r2SCAN meta-GGA run on Al2La2O2Se3S in #26 finished: wavenumber of the lowest-lying optical phonon at the Brillouin zone centre (negative if imaginary) = 62.22 cm⁻¹
HSE06 hybrid DFT run on Cd2PCl in #122 finished: theoretical smallest direct band-gap energy Eg,dir = 2.04 eV, theoretical E_gap with SO coupling = 1.96 eV
r2SCAN meta-GGA run on Ga5Al5Sb8As2 in P2, (321) surface finished: surface energy σ = 0.6 J m⁻²
r2SCAN meta-GGA run on RbCd4P2Bi in #166 finished: formation enthalpy = -0.2 eV/atom
r2SCAN shifted to the HSE06 gap + spin-orbit coupling run on TiZnBi2O6 in #107 finished: long-wavelength refractive index = 2.39, electronic contribution to the dielectric constant = 5.69, n at 589 nm = 2.50, long-wavelength Δn = 0.158, birefringence at 589 nm = 0.204, E_onset (direct absorption, α = 1/μm) = 3.56 eV
r2SCAN meta-GGA run on eta-Ni3Ti finished: vibrational free energy at 50 K = 40 meV/atom, vibrational free energy at 100 K = 38 meV/atom, vibrational free energy at 200 K = 26 meV/atom, vibrational free energy at 298 K = 3 meV/atom, vibrational free energy at 600 K = -108 meV/atom, vibrational free energy at 1000 K = -314 meV/atom
DFT (PBEsol) run on Mo2Si3C5 in #160, biaxially strained by +2% in the (0001) plane (remark: without LO-TO splitting) finished: highest Γ-point phonon frequency = 817 cm⁻¹
r2SCAN+rVV10 run on AlAgTe2 in #122, Co_Al, substituted fraction x = 1/8 finished: theoretical largest gap near EF = 0.834 eV, theoretical ε(lowest unoccupied) − ε(highest occupied) = 0.000 eV; vs experiment: undoped AlAgTe2 (chalcopyrite, I-42d): band gap = 2.2 eV
r2SCAN meta-GGA run on Al4Y2Sr6O15 in #5 finished: E above hull = 0.0 meV/atom, atomization energy per atom = 6.16 eV/atom, mass density = 4.50 g/cm3
r2SCAN meta-GGA run on Co2IrRu3Mo2 in #25, at the lattice parameters of Ta2Ru3IrCo2 finished: mean nearest-neighbour (NN) spacing = 2.636 Å, mean Mo-site bond distance (CN = 12) = 2.689 Å
r2SCAN meta-GGA run on Ru2Al3 in I4/mmm, neutral Ru vacancy, Ru-rich finished: formation energy without structural relaxation = 2.82 eV, total moment difference (final − initial) = 0.0 μB
SOGGA run on Ba4SrCaN2Bi2 in #65 finished: bulk modulus B0 = 43 GPa
r2SCAN+rVV10 run on amorphous In0.14Ge0.22Se0.06S0.58 (remark: a learned potential made the glass) finished: harmonic cV at 100 K = 0.245 J g⁻¹ K⁻¹, harmonic cV at 150 K = 0.318 J g⁻¹ K⁻¹, harmonic cV at 200 K = 0.362 J g⁻¹ K⁻¹, harmonic cV at 250 K = 0.388 J g⁻¹ K⁻¹, harmonic cV at room temperature = 0.405 J g⁻¹ K⁻¹, harmonic cV at 400 K = 0.423 J g⁻¹ K⁻¹
r2SCAN meta-GGA run on NbTaCd4O9 in #158 finished: hole conductivity effective mass (directional harmonic mean) = 1.967 m_0
HSE06 hybrid DFT run on Al7CoBi4O18(001) slab in #3, outermost layer Bi (out of BiAl), subsurface 2 O, Al (out of BiAl), O, O and Al2O, from the bulk band edges finished: VBM depth below vacuum = 6.3 eV
HSE06 hybrid DFT run on TaVSe3 in C2/m finished: theoretical VBM–CBM gap = 0.6 eV
r2SCAN meta-GGA run on SnAlMg6 in #38 finished: ε2^inter(3 eV) = 5.5, ε2^inter(5 eV) = 1.0
r2SCAN+U run on CrGaInF6 in #5 (remark: without LO-TO splitting) finished: highest Γ-point phonon frequency = 519 cm⁻¹
r2SCAN+U run on VP2O7 in #61 finished: mass density = 2.85 g/cm3, signed distance to the hull of all other phases (positive above) = 35 meV/atom
HISS run on MnMg4Se2Te3 in #44 (remark: not the ground state; doubtful) finished: hole conductivity effective mass (directional harmonic mean) = 0.546 m_0
HSE06+D3 run on C2CdN2 in P42/mnm finished: average volume per atom = 19 Å³ per atom
r2SCAN meta-GGA run on CuFe2Ge in #164 finished: average volume per atom = 13 Å³ per atom
r2SCAN meta-GGA run on GaPt4Sr2As3 in #115 finished: D(EF) = 0.54 per eV per atom
r2SCAN with HSE06 band edges run on ThOSe in #129, H_i, under the most favorable growth conditions for the defect finished: formation energy ΔEf with the Fermi level at the center of the bandgap = 1.89 eV
HSE06 + spin-orbit coupling run on SnTe2S6 in #12, electrons in the conduction band finished: Seebeck coefficient at 900 K and a carrier concentration of 1e+18 cm⁻³ = -556 uV/K, Seebeck coefficient at 900 K and a carrier concentration of 1e+19 cm⁻³ = -376 uV/K, Seebeck coefficient at 900 K and a carrier concentration of 1e+20 cm⁻³ = -204 uV/K, Seebeck coefficient at 900 K and a carrier concentration of 1e+21 cm⁻³ = -90 uV/K
HSE06 hybrid DFT run on MgTi2O10P2 in #14 finished: theoretical smallest direct band-gap energy Eg,dir = 5.27 eV, mass density = 3.26 g/cm3, signed distance to the hull of all other phases (positive above) = -6 meV/atom; vs experiment: band gap = 3.37 eV (powder, diffuse reflectance)
r2SCAN with HSE06 band edges run on alpha-GaN, Be_Ga, under the most favorable growth conditions for the defect finished: formation energy ΔEf with the Fermi level at the center of the bandgap = 1.32 eV
DFT (PBEsol) run on Ruddlesden-Popper ZrBa2O4, uniaxial strain ε = -1% along [100] finished: wavenumber of the lowest-lying optical phonon at the Brillouin zone centre (negative if imaginary) = 79.33 cm⁻¹
HSE06 hybrid DFT run on In3GaPAs3 in P3m1, +0.75% biaxial strain in the (0001) plane finished: theoretical VBM–CBM gap = 0.5 eV
r2SCAN meta-GGA run on NiCoY2 in #38 finished: ωp = 2.17 eV, Fermi velocity vF (rms) = 2.48 ×10⁵ m/s, figure of merit ρ0λ = 31.0 ×10⁻¹⁶ Ω m², lowest Drude plasma frequency = 0.63 eV, largest principal plasma frequency = 2.70 eV, product of bulk resistivity and mean free path (ρ0λ) along the optimal axis = 21.8 ×10⁻¹⁶ Ω m²
r2SCAN+rVV10 run on C10H15Br2N3Zn in #2 finished: elastic constant C45 = 0.1 GPa, elastic constant C46 = -0.1 GPa, elastic constant C56 = 1.6 GPa
r2SCAN meta-GGA run on AlYLaGe in #38 finished: EFG Vzz (Al) = 1.57 ×10²¹ V/m², asymmetry parameter of the electric field gradient at Al = 0.98, absolute value of eQV_zz/h at the aluminum nucleus = 5.58 MHz, highest nuclear quadrupole resonance frequency of aluminum = 1.48 MHz, EFG Vzz (Ge) = 2.89 ×10²¹ V/m², asymmetry parameter of the electric field gradient at Ge = 0.75